According to HSE, the (11-20) surface of CuSCN (space group P63mc) (ending in CuSCN over CuSCN, from the bulk band edges) has a surface ionization energy of 5.5 eV. Measurements on CuSCN (beta-CuSCN, P63mc) find a surface ionisation energy of 5.72 eV (film, synchrotron photoelectron spectroscopy).